F1 Mg1 Na1 O4 S1 (C2/c, No. 15) by a hybrid's calculation of manganese's light (HSE06 ΔSCF on r²SCAN+U's structure, scaled to measurement) → photon energy of Mn(II) emission 1.963 eV
pyrope (Mg3Al2Si3O12) by a hybrid's calculation of manganese's light (HSE06 ΔSCF on r²SCAN+U's structure, scaled to measurement) → photon energy of Mn(II) emission 2.169 eV
SrZnO2 (Pnma) by a hybrid's calculation of manganese's light (HSE06 ΔSCF on r²SCAN+U's structure, scaled to measurement) → photon energy of Mn(II) emission 2.157 eV
Mg1 S3 Zn2 (Cmc21, No. 36), ion: Mn2+, site: Zn by a hybrid's calculation of manganese's light (HSE06 ΔSCF on r²SCAN+U's structure, scaled to measurement) → photon energy of Mn(II) emission 2.168 eV
Be3 Ca2 F12 O4 S1 Sr2 (P-4m2, No. 115) by a hybrid's calculation of manganese's light (HSE06 ΔSCF on r²SCAN+U's structure, scaled to measurement) → photon energy of Mn(II) emission 2.68 eV
ZnBeO2 (I-42d) by a hybrid's calculation of manganese's light (HSE06 ΔSCF on r²SCAN+U's structure, scaled to measurement) → photon energy of Mn(II) emission 2.197 eV
clinopyroxene CaZnGe2O6 (C2/c) by a hybrid's calculation of manganese's light (HSE06 ΔSCF on r²SCAN+U's structure, scaled to measurement) → photon energy of Mn(II) emission 1.85 eV
F6 Mg1 Sn1 (R-3, No. 148) by a hybrid's calculation of manganese's light (HSE06 ΔSCF on r²SCAN+U's structure, scaled to measurement) → photon energy of Mn(II) emission 2.251 eV